Simulation summary

## Ba2Hg(BO3)2 (Pnnm)
r2SCAN0 results
mean atomic volume: 18.8 Å³/atom

## zeta-Zn₁₃Co
r2SCAN results
mean atomic volume: 13.8 Å³/atom
expt.: volume = 14.32 Å³/atom (diffraction)

## SmPrCs₂S₄ (P2/m, no. 10)
r2SCAN+rVV10 results
mean atomic volume: 30.7 Å³/atom

## GaNbO4 (C2/m), +3% biaxial strain in the (001) plane
PBEsol results
mean atomic volume: 13.0 Å³/atom
expt.: unstrained GaNbO4 (C2): volume = 12.59 Å³/atom (diffraction)